Computed values

Compound & Symmetry & Method & Result & measured \\
\hline
marcasite LiO$_{2}$ & - & HSE & calculated least direct gap 2.38 eV & - \\
C$_{14}$H$_{19}$N$_{7}$ & P-1 & HSE & calculated least direct gap 5.54 eV; calculated band gap with spin-orbit coupling 5.47 eV & - \\
C15H15F3N2O2S & P-1 & HSE & calculated least direct gap 3.85 eV; calculated band gap with spin-orbit coupling 3.76 eV & - \\
BaAg$_{2}$SiS$_{4}$ & I-42m & HSE & calculated least direct gap 2.50 eV; calculated band gap with spin-orbit coupling 2.00 eV & smallest direct gap = 2.7 eV (powder, diffuse reflectance), band gap = 2.2 eV (tetragonal) \\